Calculated properties

| Formula | Symmetry | Case | expt. | Method | Remark | Result |
|---|---|---|---|---|---|---|
| NaGaTe2 | I4/mcm | - | - | HSE06 | - | computed smallest direct gap 1.03 eV; computed SOC-corrected band gap 0.76 eV; computed spin-orbit-corrected direct band-gap energy 1.04 eV |
| corundum-type Mg$_{4}$Ta$_{2}$O$_{9}$ | - | - | - | r2SCAN | - | average linear thermal expansion coefficient at room temperature 8.3 ppm/K; mean coefficient of linear thermal expansion from 300 to 1000 K 10.0 ppm/K; mean linear CTE at room temperature (full QHA) 8.5 ppm/K; thermodynamic Gruneisen parameter (300 K) 1.38; thermal pressure coefficient γ$_{V}$ at room temperature 3.9 MPa/K; ΔV$_{ZP}$/V$_{static}$ 0.87 % of volume |
| La5Ni2Sn | I4/mcm | - | - | r2SCAN | - | maximum ρλ over the transport axes 33.9 ×10⁻¹⁶ Ω m²; spin polarization of the current -5 % |
| LaCu2AlS4 | I222 | - | - | r2SCAN | has imaginary modes; without LO-TO splitting | highest-frequency Γ mode without LO–TO splitting 452 cm⁻¹ |
| BaHfAs$_{2}$O$_{8}$ | C2/m | - | - | r²SCAN+D3(BJ)-ATM | - | volume per atom 15.7 Å³ per atom |
| KPt$_{2}$S$_{3}$ | R$\bar{3}$m | free carriers (electrons) | - | r²SCAN + SOC | - | S (300 K, doping 1e+18 cm⁻³) -527 μV/K; S (300 K, doping 1e+19 cm⁻³) -331 μV/K; S (300 K, doping 1e+20 cm⁻³) -151 μV/K; S (300 K, doping 1e+21 cm⁻³) -42 μV/K |
| NiCoO3 | P-1 | - | - | r²SCAN+U | - | m$_{e}$* 4.80 m_e |
| CaMg2N2 | P-3m1 | - | band gap 3.2 eV (trigonal P-3m1, powder, 300 K, diffuse reflectance) | MN15-L | - | computed VBM–CBM gap 2.55 eV |